DFT results

| Crystal | Space group | System | Functional | Remark | Volume [Å³ per atom] | experiment |
|---|---|---|---|---|---|---|
| AlCrO₄ | Cmmm, no. 65 | - | r²SCAN+U | - | 9.1 | - |
| Al5GaSb5As | P1 | - | DFT-PBEsol | - | 27.9 | - |
| Ca₄PNSe | Cmcm, no. 63 | - | DFT (r2SCAN) | - | 22.8 | - |
| Mg₂Cd₂Te₃S | Pm, no. 6 | - | PET-MAD-S 1.6 (machine-learned potential) | - | 34.1 | - |
| FeSb₂F₈ | P1̄, no. 2 | - | r²SCAN+U+rVV10 | - | 14.4 | - |
| Co3Al2Si3O12 | Ia-3d | - | BEEF-vdW | - | 9.7 | volume = 9.40 Å³/atom (diffraction) |
| Rb₂VSe₃ | C2/m, no. 12 | - | r²SCAN+rVV10 | - | 33.0 | - |
| Ga5N4P | R3m | - | GFN1-xTB (tight binding) | - | 15.0 | - |
| W₃Zn₂CdIn₆ | Fmmm, no. 69 | - | DFT-PBEsol | - | 18.1 | - |
| Sc3Rh2Pt | P4/mmm | -2% biaxial strain in the (001) plane | DFT-PBEsol | doubtful: the k-mesh, or the interpolation on it, may be too coarse | 16.3 | - |
| Ti₅TaAl₂C₄ | P3̄m1, no. 164 | - | optPBE-vdW | - | 13.0 | - |
| TiAl3-type VPd₃ | - | - | MEAM (force field) | not the ground state | 14.5 | volume = 14.34 Å³/atom (diffraction) |